Values from experiment

In the laboratory, Mn4Nb2O9 (P-3c1, 30 atoms per cell, diffraction) shows a volume of the unit cell of 352 Å³.
In the laboratory, Nb10Se40I3 (P4/mcc, 106 atoms per cell, 300 K, diffraction) shows a volume of the unit cell of 2860 Å³.
According to lab measurements, CaO (cubic, Fm-3m, 8 atoms per cell, powder, phase in biochar gasified at 700 C, XRD Rietveld refinement) has a volume of the unit cell of 111 Å³.
According to lab measurements, NaIn (Fd-3m, Z = 8, diffraction) has a volume of the unit cell of 394 Å³.